Calculations on SrSiP2 [C2/c] with r²SCAN yield a volume of 23.0 Å³/atom.
Calculations on Ba₂Ni₂In [R3̄m, No. 166] (at 2 GPa) with GGA-PBEsol yield a volume of 29.2 Å³/atom.
With GGA-PBEsol, we obtain for CaNiRuSi₂ [I4̄m2, No. 119] a volume of 15.6 Å³/atom.
Calculations on CaNb₆Sn₆ [P6/mmm, No. 191] with r²SCAN yield a volume of 21.7 Å³/atom.
With r²SCAN, we obtain for Y₅Sb₃O₁₄ [P1, No. 1] (no spin) a volume of 13.6 Å³/atom.
With r²SCAN, we obtain for apatite-type Ba₅Os₃O₁₅Cl a volume of 17.0 Å³/atom.
Calculations on LuCrF₆ [Fm3̄m, No. 225] with r2SCAN+U yield a volume of 16.4 Å³/atom.
Calculations on KFe2Mo2O10H3 [C2/m] with r2SCAN+U yield a volume of 12.4 Å³/atom.
Calculations on YBiTe3 [R3m] with r2SCAN+rVV10 yield a volume of 34.5 Å³/atom.
With r²SCAN, we obtain for MgHf₃Zr₂N₆ [C2/m, No. 12] a volume of 11.6 Å³/atom.
With LAK, we obtain for EuAuSb [P63/mmc] a volume of 28.5 Å³/atom. Experimentally, it has a volume of 26.70 Å³/atom (diffraction).
Calculations on BaSr3Co4O12 [P1] with r2SCAN+U yield a volume of 12.5 Å³/atom.